Simulation summary

r2SCAN+rVV10 predicts that Rb2CuHgCl6 (C2/c) has a magnetic moment of 0.00 Bohr magnetons per atom.

r2SCAN gives Mg2NCl (R-3m) a volumetric mass density of 2.79 g/cm3 and an atomisation energy per atom of 3.72 eV/atom.

MS2 gives NbAs (P-6m2) a density of states within about 0.2 eV of the Fermi energy of 0.188 states/eV per atom and a mean magnitude of the group velocity on the Fermi surface of 3.416 10⁵ m/s.

r2SCAN gives Sr2Cu9Ga8 (R-3m) a volumetric mass density of 7.41 g/cm3, an energy relative to competing phases of 58 meV atom⁻¹, an atomisation energy per atom of 3.45 eV/atom and an electronic DOS g(E_F) of 0.38 per eV per atom.

PBEsol gives LiFeSn (P4/nmm) a magnetic moment of 0.00 Bohr magnetons per atom.

PBE predicts that CsCr2Cl6 (Fd-3m) has a volumetric mass density of 2.93 g/cm3, an energy relative to competing phases of 63 meV atom⁻¹, an atomisation energy per atom of 3.25 eV/atom and an electronic DOS g(E_F) of 0.47 per eV per atom.

PBE predicts that BaYbIn4 (P-6m2) has a cell volume per atom of 30.6 Å3/atom.

PET-OMat-S (machine-learned potential) predicts that hexagonal MgB2 (-2.4% biaxial strain in the (11-20) plane, other dimensions held) has a softest optical mode frequency at q = 0 (negative if unstable) of 344.3 cm-1.

r2SCAN predicts that RbNaLi4Sb2 (R-3m) has a volumetric mass density of 3.19 g/cm3 and an atomisation energy per atom of 2.31 eV/atom.

PBE predicts that LuCuSn (F-43m) has a volumetric mass density of 9.07 g/cm3, an atomisation energy per atom of 4.16 eV/atom and an electronic DOS g(E_F) of 0.16 per eV per atom.

PBEsol predicts that SrSi2 (R-3m) has a softest optical mode frequency at q = 0 (negative if unstable) of 127.9 cm-1, a phonon contribution to the basal-plane electrical resistivity at 300 K of 39.37 μΩ cm, a phonon-induced electrical resistivity in the c direction at 300 K of 25.55 μΩ cm, an electron-phonon coupling strength λ of 0.144 and an electron mean free path at 300 K of 15.16 nm.

optB86b-vdW gives TeSe5 (C2) a magnetic moment of 0.00 Bohr magnetons per atom.

r2SCAN gives Mo3Ga (Cmmm) a density of states within about 0.2 eV of the Fermi energy of 0.529 states/eV per atom and a mean magnitude of the group velocity on the Fermi surface of 5.628 10⁵ m/s.

r2SCAN predicts that AlGeTe3 (R-3) (temperature: 300, doping: 19) has an electron conductivity effective mass at 300 K and a carrier concentration of 10¹⁹ cm⁻³ of 0.33 m_e, an n-type complexity factor N_v*K* at 300 K and n = 10¹⁹ cm⁻³ of 7.0, a (S²σ)_max for electron doping (CRTA, τ = 10 fs, T = 300 K) of 16.3 μW/(cm K²), a doping-optimised n-type power factor along the most favourable axis at 300 K for a 10 fs scattering time of 23.2 μW/(cm K²), a best-to-worst-axis S²σ ratio at 300 K, at the electron concentration that maximises the best-axis S²σ of 8.9 and a transport effective mass at a hole density of 10¹⁹ cm⁻³ and 300 K of 0.44 m_e.

r2SCAN+rVV10 gives Ag2CdSiO4 (Pna21) a volumetric mass density of 6.36 g/cm3, an energy relative to competing phases of 47 meV atom⁻¹ and an atomisation energy per atom of 4.50 eV/atom.

Measurements on AlSb (F-43m) at ambient pressure find a volume of 28.86 Å³/atom (diffraction). PBEsol predicts that AlSb (at 2 GPa) has a cell volume per atom of 28.2 Å3/atom.

r2SCAN predicts that SrYbPbH2 (I4mm) has a volumetric mass density of 7.59 g/cm3, an atomisation energy per atom of 2.98 eV/atom and an electronic DOS g(E_F) of 0.92 per eV per atom.

r2SCAN+SOC gives NbMoRuC (P-6m2) a theoretical E_gap of 0.00 eV.

LDA predicts that RbBiTi2O6 (Pm) has a volumetric mass density of 6.68 g/cm3.

r2SCAN gives Ba3Pd2O5 (Immm) a volumetric mass density of 6.94 g/cm3 and an atomisation energy per atom of 4.88 eV/atom.

r2SCAN+rVV10 predicts that Hg2UO4 (R-3m) has a bulk elastic modulus of 106 GPa.

HSE06 predicts that CuB4AsS3 (Pm) has a theoretical direct band gap of 1.97 eV.

PBEsol predicts that ScInN2 (R3m) (+1.6% biaxial strain in the (0001) plane, other dimensions held) has an energy relative to the unstrained structure of 7.712 meV atom⁻¹ and a ⟨σ_∥⟩ (tension positive) of 5.129 GPa.

optB86b-vdW predicts that Sr2BN2Br (R-3m) has a cell volume per atom of 21.4 Å3/atom.